Calculated properties

According to r²SCAN+rVV10 shifted to the HSE06 gap, C26H36N2O2 (space group P-1, no. 2) has a refractive index n (λ → ∞) of 1.73, an ion-clamped dielectric constant of 2.98, a refractive index n (λ = 589 nm) of 1.76, a long-wavelength refractive-index anisotropy of 0.222, a double refraction for 589 nm light of 0.252 and an Abbe number of 29.
At the r²SCAN+rVV10 level, Mo0.75W0.25Te2 on MoSeS shows an interlayer binding energy per unit area of 17.64 meV/Å^2, a vertical distance between the layers of 3.61 Å and a dipole-induced potential step at the interface of -0.153 eV.
At the PBEsol level, SrMgO4 (space group C2) shows a directional harmonic mean hole mass ⟨1/mh*⟩⁻¹ of 1.775 m₀, a Hill-averaged shear modulus GH of 38.95 GPa, a polycrystalline Young's modulus (Hill) of 103.7 GPa, a polycrystalline Poisson's ratio ν (Hill average) of 0.331 and a longitudinal acoustic velocity (polycrystalline average) of 6.194 km s⁻¹.
According to PET-OMat-S (machine-learned potential), AgZnGa (space group P3m1) (remark: without LO-TO splitting) has a top zone-centre optical mode of 167 cm-1.
At the r2SCAN level, Y2CuZn7 (space group P-4m2) shows an interband contribution to ε2 at 0.5 eV of 77, an interband contribution to ε2 at 0.75 eV of 47, an interband contribution to ε2 at 1 eV of 29, an interband contribution to ε2 at 1.25 eV of 18, an interband contribution to ε2 at 1.5 eV of 11 and an interband contribution to ε2 at 2 eV of 6.2.
At the r²SCAN+rVV10 level, C12H12O6P2Pb (space group C2/c, no. 15) shows a 11 component of the elastic stiffness tensor in Voigt notation of 35.8 GPa, a 12 component of the elastic stiffness tensor in Voigt notation of 12.0 GPa, a 13 component of the elastic stiffness tensor in Voigt notation of 13.7 GPa, a 22 component of the elastic stiffness tensor in Voigt notation of 22.4 GPa, a 23 component of the elastic stiffness tensor in Voigt notation of 17.2 GPa and a 33 component of the elastic stiffness tensor in Voigt notation of 37.3 GPa.
According to HSE06, BaKP (space group F-43m, no. 216) (-2.4% biaxial strain in the (110) plane) has a calculated density of 3.189 g/cc, an average nearest-neighbor distance ⟨dNN⟩ of 3.239 Å, a shortest Ba–neighbor distance in the first coordination shell of 3.236 Å, a largest Ba–ligand distance in the first coordination shell of 3.314 Å and a lattice strain perpendicular to the (110) planes of 2.100 %.
At the r2SCAN level, Ca3Cu6Sn5 (space group Immm) shows a plasma energy ħω_p of 3.99 eV, a Fermi-surface rms average of vF of 5.65 ×10⁵ m/s, a ρ0λ product of 19.5 ×10⁻¹⁶ Ω m², a ħω_p,min of 3.31 eV, a plasma frequency along the direction where it is highest of 4.52 eV and a product of bulk resistivity and mean free path (ρ0λ) along the optimal axis of 17.5 ×10⁻¹⁶ Ω m².
At the HSE06 level, the (100) surface of Pt2FeTa (space group I4/mmm, no. 139) (5.7 Å film) (remark: doubtful) shows a workfunction of 4.95 eV.
At the r2SCAN level, NbTa3C2As2 (space group P3m1, no. 156) shows a 5d orbital population per Ta atom (occupied states) of 3.9, a barycentre of the filled part of the Ta 5d band referenced to the Fermi energy of -4.17 eV, a 4d orbital population per Nb atom (occupied states) of 4.2, a barycentre of the filled part of the Nb 4d band referenced to the Fermi energy of -3.87 eV, a 2p orbital population per C atom (occupied states) of 3.3 and a barycentre of the filled part of the C 2p band referenced to the Fermi energy of -5.21 eV.
According to r²SCAN+D3(BJ), Na5CuO4 (space group C2/m) has a lowest ω_opt(Γ) (< 0 if imaginary) of 125.7 cm-1.
When CrSi2 (P6222) is measured, the formation enthalpy is -23 kcal/mol (298 K). According to r2SCAN, C40 CrSi2 (space group P6222) has a formation energy per atom of -0.24 eV atom⁻¹.
At the r²SCAN+rVV10 with HSE06 band edges level, P63/m Si3N4(10-10) on P-3m1 Ge2Sb2Te5(0001) shows a valence band offset Ev(Si3N4) − Ev(Ge2Sb2Te5) of -1.85 eV and a conduction band offset Ec(Si3N4) − Ec(Ge2Sb2Te5) of 3.60 eV.
According to r²SCAN+rVV10, Fm-3m Ir(110) on Pm-3m LaSn3(110) has an interface separation energy of 3.86 J/m2, a d_min (film–substrate) of 2.69 Å and a work function difference (Ir minus LaSn3) of 0.79 eV.
According to HSE06, lithiomarsturite (LiCa2Mn2Si5O15H) has a largest magnitude of the magnetisation integrated over one Mn-centred atomic sphere of 4.25 Bohr magnetons.
According to r²SCAN + SOC, mobile electrons in TiBa3S5 (space group I4/mcm, no. 140) has a largest ratio of power factor to scattering time at 300 K of 10 ×10¹⁰ W/(m K² s), a largest ratio of power factor to scattering time at 600 K of 14 ×10¹⁰ W/(m K² s) and a largest ratio of power factor to scattering time at 900 K of 14 ×10¹⁰ W/(m K² s).
As measured, HoN (Fm-3m) has a volume of 14.44 Å³/atom (diffraction). According to r2SCAN, rock-salt holmium nitride has a V/N of 14.3 Å3/atom.
At the HSE06 + SOC level, electrons in Bi2Se2S (space group R-3m) shows a thermoelectric power (TEP) at 600 K with doping of 1e+18 per cubic centimetre of -149 uV/K, a thermoelectric power (TEP) at 600 K with doping of 1e+19 per cubic centimetre of -159 uV/K and a thermoelectric power (TEP) at 600 K with doping of 1e+20 per cubic centimetre of -75 uV/K.
According to r²SCAN+rVV10, SnRaK2Po4 (space group I-42m, no. 121) has a 3p orbital population per K atom (occupied states) of 6.0, a barycentre of the filled part of the K 3p band referenced to the valence band edge Ev of -14.05 eV, a 5s orbital population per Sn atom (occupied states) of 1.4, a barycentre of the filled part of the Sn 5s band referenced to the valence band edge Ev of -7.10 eV, a 5p orbital population per Sn atom (occupied states) of 2.3 and a barycentre of the filled part of the Sn 5p band referenced to the valence band edge Ev of -3.33 eV.
At the HSE06 level, PtRhP (space group Pcca, no. 54) shows a calculated band gap with SOC of 0.00 eV.
According to r²SCAN+rVV10, Rb2LiFeAs2 (space group Ibam) has a formation energy per atom of -0.56 eV atom⁻¹.
According to r²SCAN+rVV10, PuLaNa2Se4 (space group P2/m, no. 10) has an EFG Vzz (La) of 3.67 ×10²¹ V/m², a (Vxx − Vyy)/Vzz at the La site of 0.17, a magnitude of e²qQ/h at the La site of 18.3 MHz and a highest pure quadrupole resonance frequency of lanthanum of 3.91 MHz.
According to r²SCAN+U, VO2 (space group P-1) has a 45 component of the elastic stiffness tensor in Voigt notation of 17.2 GPa, a 46 component of the elastic stiffness tensor in Voigt notation of -6.9 GPa and a 56 component of the elastic stiffness tensor in Voigt notation of 4.1 GPa.
At the r²SCAN+U+rVV10 level, PuCuNaCl6 (space group P-31c, no. 163) shows an average Na Bader charge of 0.89 e, an average Cu Bader charge of 0.74 e, an average Pu Bader charge of 2.25 e and an average Cl Bader charge of -0.65 e.
According to r2SCAN, Sc4GeAs2Se (space group P2/m, no. 10) has an interband contribution to ε2 at 0.5 eV of 28, an interband contribution to ε2 at 0.75 eV of 15, an interband contribution to ε2 at 1 eV of 16, an interband contribution to ε2 at 1.25 eV of 13, an interband contribution to ε2 at 1.5 eV of 13 and an interband contribution to ε2 at 2 eV of 13.
According to r2SCAN, SnVMn2 (space group Fm-3m, no. 225) has a Mn-3d N(EF) per eV per Mn atom of 0.092, a V-3d N(EF) per eV per V atom of 0.32, a Sn-5s N(EF) per eV per Sn atom of 0.009 and a Sn-5p N(EF) per eV per Sn atom of 0.098.
At the r2SCAN level, Ca3MoO6 (space group R-3) shows a percent a-axis strain at 1% volumetric strain of 0.30 and a relative change in cell parameter c (%) for a relative volume change of 1% of 0.41.
At the BLYP level, In2La3 (space group Immm, no. 71) (-1.2% biaxial strain in the (010) plane) (remark: doubtful: it relaxed to a cell whose proportions differ from the given one's by over 8%) shows an average DOS within approximately ±0.2 eV of the Fermi level of 1.158 states/eV per atom, an E_strained − E_unstrained of 1.735 meV atom⁻¹ and an average in-plane stress (tensile positive) of -0.745 GPa.
According to r2SCAN, the (10-10) surface of Ru7B3 (space group P6_3mc, no. 186) (outermost layer Ru, subsurface 2 Ru) has a workfunction of 4.74 eV.
At the r2SCAN level, Ga3PdLaGe (space group I4mm, no. 107) shows a plasma energy ħω_p of 4.02 eV, a Fermi-surface rms average of vF of 5.85 ×10⁵ m/s, a ρ0λ product of 19.1 ×10⁻¹⁶ Ω m², a ħω_p,min of 2.55 eV, a plasma frequency along the direction where it is highest of 4.58 eV and a product of bulk resistivity and mean free path (ρ0λ) along the optimal axis of 14.9 ×10⁻¹⁶ Ω m².
According to HSE06, VSbO5 (space group C2/c, no. 15) has a calculated direct band gap of 3.50 eV and a calculated band gap with SOC of 3.50 eV.
According to r²SCAN with HSE06 band edges, H(i) in OsSbSe (space group P2_1/c, no. 14) (in the growth that favours it most) has a formation energy (EF = Eg/2) of 1.50 eV.